First-principles data

Sr2CuGaO3S (P4/nmm, no. 129) by DFT (r2SCAN) => average Sr vibrational frequency ωav 143 cm⁻¹, average Cu vibrational frequency ωav 97 cm⁻¹, average Ga vibrational frequency ωav 242 cm⁻¹, average O vibrational frequency ωav 382 cm⁻¹, average S vibrational frequency ωav 232 cm⁻¹
Y4N2S3 (C2/m, no. 12) by DFT (r2SCAN) => average Y vibrational frequency ωav 172 cm⁻¹, average N vibrational frequency ωav 473 cm⁻¹, average S vibrational frequency ωav 228 cm⁻¹
AgMg2WO6 (P1, no. 1) by DFT (r2SCAN) => ⟨ωph⟩ 354 cm⁻¹, Debye temperature from the mean lattice vibrational frequency 680 K, largest phonon band gap 63 cm⁻¹, ZPE 65.9 meV atom⁻¹, isochoric specific heat capacity (298 K) 0.439 kJ/(kg K)
Pr4NS3Cl3 (P63mc, no. 186) by DFT (r2SCAN) => average Pr vibrational frequency ωav 113 cm⁻¹, average N vibrational frequency ωav 478 cm⁻¹, average S vibrational frequency ωav 214 cm⁻¹, average Cl vibrational frequency ωav 153 cm⁻¹
BaSe2 (C2/c, no. 15) by r2SCAN+rVV10 => average Ba vibrational frequency ωav 86 cm⁻¹, average Se vibrational frequency ωav 118 cm⁻¹
MnZr4(PO4)6 (R-3, no. 148) by r2SCAN+U => average Mn vibrational frequency ωav 138 cm⁻¹, average Zr vibrational frequency ωav 235 cm⁻¹, average P vibrational frequency ωav 654 cm⁻¹, average O vibrational frequency ωav 502 cm⁻¹
CuPt2RhO6 (Cmmm) by DFT (r2SCAN) => ⟨ωph⟩ 377 cm⁻¹, Debye temperature from the mean lattice vibrational frequency 724 K, largest phonon band gap 16 cm⁻¹, ZPE 70.2 meV atom⁻¹, isochoric specific heat capacity (298 K) 0.284 kJ/(kg K)
CsAgF3 (I4/mcm, no. 140) by DFT (r2SCAN) => ⟨ωph⟩ 175 cm⁻¹, Debye temperature from the mean lattice vibrational frequency 335 K, largest phonon band gap 0 cm⁻¹, ZPE 32.5 meV atom⁻¹, isochoric specific heat capacity (298 K) 0.388 kJ/(kg K)
γ-CuBr by DFT (r2SCAN) => average Cu vibrational frequency ωav 93 cm⁻¹, average Br vibrational frequency ωav 125 cm⁻¹
NaGdRe4O16·4H2O (P-4n2) by DFT (r2SCAN) => average Na vibrational frequency ωav 149 cm⁻¹, average Gd vibrational frequency ωav 124 cm⁻¹, average Re vibrational frequency ωav 193 cm⁻¹, average O vibrational frequency ωav 446 cm⁻¹, average H vibrational frequency ωav 1661 cm⁻¹
Ba2MnZrSe5 (Cmc21, no. 36) by r2SCAN+rVV10 => average Ba vibrational frequency ωav 88 cm⁻¹, average Mn vibrational frequency ωav 164 cm⁻¹, average Zr vibrational frequency ωav 135 cm⁻¹, average Se vibrational frequency ωav 133 cm⁻¹
Cu6CrO8 (Pm-3) by r2SCAN+U => average Cu vibrational frequency ωav 226 cm⁻¹, average Cr vibrational frequency ωav 250 cm⁻¹, average O vibrational frequency ωav 452 cm⁻¹
MnCr2Se4 (C2/m, no. 12) by DFT (r2SCAN) => average Mn vibrational frequency ωav 135 cm⁻¹, average Cr vibrational frequency ωav 219 cm⁻¹, average Se vibrational frequency ωav 152 cm⁻¹
Ba6Ca2RuIr3O18 (Cm, no. 8) by DFT (r2SCAN) => average Ba vibrational frequency ωav 82 cm⁻¹, average Ca vibrational frequency ωav 271 cm⁻¹, average Ru vibrational frequency ωav 248 cm⁻¹, average Ir vibrational frequency ωav 195 cm⁻¹, average O vibrational frequency ωav 380 cm⁻¹
KYCu2O4 (P4/mmm, no. 123) by DFT (r2SCAN) => average K vibrational frequency ωav 145 cm⁻¹, average Y vibrational frequency ωav 173 cm⁻¹, average Cu vibrational frequency ωav 223 cm⁻¹, average O vibrational frequency ωav 381 cm⁻¹
NaErS2 (R-3m) by DFT (r2SCAN) => average Na vibrational frequency ωav 154 cm⁻¹, average Er vibrational frequency ωav 108 cm⁻¹, average S vibrational frequency ωav 232 cm⁻¹
Hf2(CN2)N2 (P-3m1) by DFT (r2SCAN) => average Hf vibrational frequency ωav 158 cm⁻¹, average C vibrational frequency ωav 853 cm⁻¹, average N vibrational frequency ωav 572 cm⁻¹
YbGa2 (P63/mmc, no. 194) by DFT (r2SCAN) => average Yb vibrational frequency ωav 90 cm⁻¹, average Ga vibrational frequency ωav 147 cm⁻¹
TlScSe2 (R-3m, no. 166) by r2SCAN+rVV10 => average Tl vibrational frequency ωav 44 cm⁻¹, average Sc vibrational frequency ωav 191 cm⁻¹, average Se vibrational frequency ωav 131 cm⁻¹
MgS (P63mc, no. 186) by DFT (r2SCAN) => average Mg vibrational frequency ωav 261 cm⁻¹, average S vibrational frequency ωav 237 cm⁻¹
PdAu2O4 (P4/ncc, no. 130) by DFT (r2SCAN) => average Pd vibrational frequency ωav 217 cm⁻¹, average Au vibrational frequency ωav 154 cm⁻¹, average O vibrational frequency ωav 471 cm⁻¹
Ba4TeS3 (Cmmm) by r2SCAN+rVV10 => average Ba vibrational frequency ωav 86 cm⁻¹, average Te vibrational frequency ωav 96 cm⁻¹, average S vibrational frequency ωav 164 cm⁻¹
C15 ZrMo2 (Fd-3m, no. 227) by DFT (r2SCAN) => average Zr vibrational frequency ωav 164 cm⁻¹, average Mo vibrational frequency ωav 183 cm⁻¹
V5Al2C3 (R-3m) by DFT (r2SCAN) => average V vibrational frequency ωav 293 cm⁻¹, average Al vibrational frequency ωav 272 cm⁻¹, average C vibrational frequency ωav 645 cm⁻¹
PtSe2O5 (C2/c) by r2SCAN+rVV10 => average Pt vibrational frequency ωav 137 cm⁻¹, average Se vibrational frequency ωav 256 cm⁻¹, average O vibrational frequency ωav 456 cm⁻¹
V6Si5 (Ibam, no. 72) by DFT (r2SCAN) => average V vibrational frequency ωav 254 cm⁻¹, average Si vibrational frequency ωav 338 cm⁻¹
LaAlGe (I41md) by DFT (r2SCAN) => ⟨ωph⟩ 172 cm⁻¹, Debye temperature from the mean lattice vibrational frequency 331 K, largest phonon band gap 124 cm⁻¹, ZPE 32.1 meV atom⁻¹, isochoric specific heat capacity (298 K) 0.292 kJ/(kg K) [experiment: Debye temperature 436 K (LaPtSi-type tetragonal, calorimetric, heat capacity)]
Ba2BiAlO6 (Fm-3m, no. 225) by DFT (r2SCAN) => ⟨ωph⟩ 289 cm⁻¹, Debye temperature from the mean lattice vibrational frequency 554 K, largest phonon band gap 26 cm⁻¹, ZPE 53.7 meV atom⁻¹, isochoric specific heat capacity (298 K) 0.342 kJ/(kg K)
AgAsO2 (C2, no. 5) by DFT (r2SCAN) => average Ag vibrational frequency ωav 86 cm⁻¹, average As vibrational frequency ωav 247 cm⁻¹, average O vibrational frequency ωav 418 cm⁻¹
C12H8FeN10 (C2/m, no. 12) by r2SCAN+rVV10 => average Fe vibrational frequency ωav 329 cm⁻¹, average C vibrational frequency ωav 835 cm⁻¹, average N vibrational frequency ωav 671 cm⁻¹, average H vibrational frequency ωav 1669 cm⁻¹
Cd2Nb2O7 (Ima2) by DFT (r2SCAN) => average Cd vibrational frequency ωav 98 cm⁻¹, average Nb vibrational frequency ωav 239 cm⁻¹, average O vibrational frequency ωav 398 cm⁻¹
BaZnOSe (Cmcm) by DFT (r2SCAN) => average Ba vibrational frequency ωav 90 cm⁻¹, average Zn vibrational frequency ωav 173 cm⁻¹, average O vibrational frequency ωav 306 cm⁻¹, average Se vibrational frequency ωav 140 cm⁻¹